Q: What does r2SCAN + spin-orbit coupling give for mobile holes (h⁺) in strontium calcium selenide SrCa4Se5 (C2/m, #12)?
A: The maximum power factor divided by relaxation time at 300 K is 5.8 ×10¹⁰ W/(m K² s), the maximum power factor divided by relaxation time at 600 K is 15 ×10¹⁰ W/(m K² s) and the maximum power factor divided by relaxation time at 900 K is 27 ×10¹⁰ W/(m K² s).

Task: estimate the DFT (r2SCAN) result for the (1-21) surface of Pd13Al2 (P-1).
Answer: WF 5.04 eV

Q: What does r2SCAN+rVV10 give for the mercury beryllium indium iodide HgBe2In2I6 (P-1, #2)?
A: The average Bader charge of Hg is -0.06 e, the average Bader charge of Be is 1.62 e, the average Bader charge of In is 0.67 e and the average Bader charge of I is -0.75 e.

Task: estimate the DFT (r2SCAN) result for intermetallic HfV2Al2In2 (Imm2, #44).
Answer: enthalpy of formation -0.13 eV per atom

Q: What does DFT (r2SCAN) give for NiCu3 (P63/mmc) (remark: metallic, and in good metals electrons carry most of the heat)?
A: The electronic contribution to the thermal conductivity at 300 K (Wiedemann–Franz law) is 210 W/(m K), the bulk-to-shear modulus ratio is 3.17, the longitudinal speed of sound is 5.23 km s⁻¹, the sound velocity vT (shear mode) is 2.47 km s⁻¹, the average sound velocity is 2.77 km s⁻¹, the T_Debye is 370 K and the lower limit of lattice thermal conductivity is 1.1 W/(m K).

Task: estimate the DFT (r2SCAN) result for the magnesium tantalum nitride MgTaN2 (R-3m, #166).
Answer: a 3.044 angstrom, unit-cell parameter c 15.50 angstrom, ρ 9.340 g cm⁻³, mean nearest-neighbor separation 2.171 angstrom and mean interatomic distance between tantalum and its 6 nearest neighbouring atoms 2.162 angstrom

Q: What does DFT (r2SCAN) give for Sr2AgGe3 (Fmmm)?
A: The N(EF) is 0.14 per eV per atom.

Task: estimate the r2SCAN+U result for the strontium iron oxide Sr3Fe4O9 (Im-3, #204).
Answer: shear modulus G 29 GPa and Young's modulus (Y) 79 GPa

Q: What does r2SCAN+rVV10 give for the barium palladium bismuth arsenide Ba2Pd4Bi3As (P-4m2, #115)?
A: The ρ is 9.37 g cm⁻³.

Task: estimate the DFT (r2SCAN) result for the silver ruthenium tantalum oxide AgRuTaO6 (P312, #149).
Answer: total magnetic moment per atom 0.22 Bohr magnetons per atom

Q: What does DFT (r2SCAN) give for the (100) surface of Nb6RhPd (Pm-3) (ending in Nb2Pd over Nb)?
A: The WF is 4.26 eV.

Q: What does PET-OMat-S (machine-learned potential) give for FeGeO3 clinopyroxene (C2/c)?
A: The cell volume per atom is 11.9 Å³ per atom.
In experiments on it, the volume is 11.36 Å³/atom (diffraction).

Task: estimate the MACE-MPA-0 (machine-learned potential) result for CaCrF6 (R-3m) (on the lattice of SrCrF6).
Answer: frequency of the lowest Γ-point optical mode (negative values denote imaginary frequencies) -144.1 cm-1

Task: estimate the HLE17 result for PS3F (Pc, #7).
Answer: average electron effective mass 2.05 m_e

Q: What does BLYP give for epsilon-Cu3Sn (Cmcm)?
A: The cell volume per atom is 16.0 Å³ per atom.
When it is measured, the volume is 14.29 Å³/atom (293 K, diffraction).

Q: What does DFT (r2SCAN) give for Cu4Te5O12Cl4 (P4/n, #85)?
A: The valence-band separation Ev1 − Ev2 within the VBM spin channel is 0.00 eV.

Task: estimate the r2SCAN+U result for LaCoTeO6 (P312, #149).
Answer: one-dimensional r.m.s. amplitude of vibration of lanthanum atoms at 298 K 0.076 angstrom, one-dimensional r.m.s. amplitude of vibration of cobalt atoms at 298 K 0.061 angstrom, one-dimensional r.m.s. amplitude of vibration of tellurium atoms at 298 K 0.058 angstrom and one-dimensional r.m.s. amplitude of vibration of oxygen atoms at 298 K 0.083 angstrom

Q: What does DFT (r2SCAN) give for BaSrZn2O2Te2 (P3m1, #156) (remark: signs depend on the cell's orientation)?
A: The ionic contribution to the clamped EO tensor element r33 is -1.79 pm/V, the ionic contribution to the clamped EO tensor element r51 is -0.69 pm/V, the ionic contribution to the clamped EO tensor element r22 is 0.28 pm/V and the ionic contribution to the clamped EO tensor element r13 is -0.37 pm/V.

Q: What does Boltzmann equation in r2SCAN+rVV10, with Zn's mass set to 24.3 give for zinc tin nitride (ZnSnN2) (P-4m2, #115) (temperature: 300, mass of: Zn, mass: 24.3)?
A: The κl,avg (300 K, BTE, r2SCAN, mass of one element modified) is 79.61 W/(m K), the r2SCAN Boltzmann-transport lattice thermal conductivity κl along the best-conducting direction at 300 K after mass substitution on one element is 87.67 W/(m K), the lowest directional κL at 300 K (r2SCAN, phonon BTE, mass of one element altered) is 63.49 W/(m K), the κL,max/κL,min at 300 K (r²SCAN, BTE, mass of one element modified) is 1.38, the isotopically pure average lattice thermal conductivity at 300 K (r2SCAN, BTE, one element's mass changed) is 95.10 W/(m K) and the mean fractional linewidth ⟨Γ/ω⟩ at T = 300 K from the phonon BTE (r2SCAN, one element assigned a different mass) is 0.51 %.

Task: estimate the r2SCAN+rVV10 result for the sodium ruthenium chloride NaRuCl6 (R-3m, #166).
Answer: E_hull 58 meV atom⁻¹, atomisation energy per atom 2.97 eV per atom and ρ 2.51 g cm⁻³

Task: estimate the DFT (r2SCAN) result for the barium indium silicide Ba5InSi2 (I4/mcm, #140).
Answer: spontaneous magnetization 0.027 T and spin polarization P at the Fermi energy -63 %

Task: estimate the DFT (r2SCAN) result for the calcium platinum silicide CaPtSi3 (I4mm, #107).
Answer: bulk modulus B 112 GPa

Q: What does r2SCAN+rVV10 with HSE06 band edges give for cubic CaSe(100) grown on cubic PbSe(100)?
A: The valence-band offset (CaSe minus PbSe) is -1.11 eV and the conduction-band offset (CaSe minus PbSe) is 1.42 eV.

Q: What does DFT (r2SCAN) give for intermetallic Ti4IrAu (P4/mmm, #123)?
A: The cell volume per atom is 16.2 Å³ per atom.

Q: What does r2SCAN+rVV10 give for the barium tantalum selenide BaTa2Se6 (P-31m, #162)?
A: The 5p orbital population per Ba atom (occupied states) is 6.0, the DOS-weighted average of E − E_VBM over occupied Ba 5p states is -12.89 eV, the 5d orbital population per Ta atom (occupied states) is 3.5, the 4p orbital population per Se atom (occupied states) is 4.6 and the DOS-weighted average of E − E_VBM over occupied Se 4p states is -2.20 eV.

Task: estimate the DFT (r2SCAN) result for the yttrium zinc molybdenum oxide YZn2MoO6 (Pc, #7).
Answer: cell volume per atom 12.1 Å³ per atom

Q: What does DFT (r2SCAN) give for intermetallic NbPd6Zn (P4/mmm, #123)?
A: The 4d orbital population per Nb atom (occupied states) is 3.9, the EF-referenced center of mass of the occupied Nb 4d partial DOS is -3.23 eV, the 4d orbital population per Pd atom (occupied states) is 9.3, the EF-referenced center of mass of the occupied Pd 4d partial DOS is -2.94 eV, the 3d orbital population per Zn atom (occupied states) is 10 and the EF-referenced center of mass of the occupied Zn 3d partial DOS is -6.95 eV.

Task: estimate the the study of a defect (r2SCAN+rVV10, against HSE06's band edges) result for an interstitial hydrogen atom (H_{i}) in barium scandium telluride BaSc2Te4 (Pnma, #62).
Answer: defect formation energy (DFE) with EF at the center of the band gap, under defect-favoring growth conditions 1.89 eV

Q: What does DFT (r2SCAN) give for V3Ir2Ga3 (P-62m)?
A: The density of states at the Fermi energy including spin-orbit interaction is 0.61 per eV per atom.

Q: What does DFT (r2SCAN) give for EuCrOsO6 (P-31c)?
A: The density of states at the Fermi energy including spin-orbit interaction is 0.57 per eV per atom.

Task: estimate the DFT (r2SCAN) result for the titanium niobium gallium carbide Ti2Nb4Ga3C3 (C2/c, #15).
Answer: unscreened plasma frequency 3.47 eV, root mean square (RMS) electron velocity on the Fermi surface 4.37 ×10⁵ m/s, λ × ρ0 20.0 ×10⁻¹⁶ Ω m², lowest free-carrier plasma energy 2.68 eV, maximum plasma energy ħω_p 3.82 eV and ρλ product along the best axis 17.4 ×10⁻¹⁶ Ω m²

Q: What does DFT (PBEsol) give for a (100)-oriented surface of lithium uranium oxide Li3UO4 (I4/mmm, #139) (11.1 Å slab) (remark: doubtful)?
A: The WF is 2.08 eV.